Yttrium has an atomic electron affinity of 0.31 eV. Zirconium has an atomic electron affinity of 0.43 eV. The atomic electron affinity of niobium is 0.92 eV. Molybdenum's atomic electron affinity is 0.75 eV.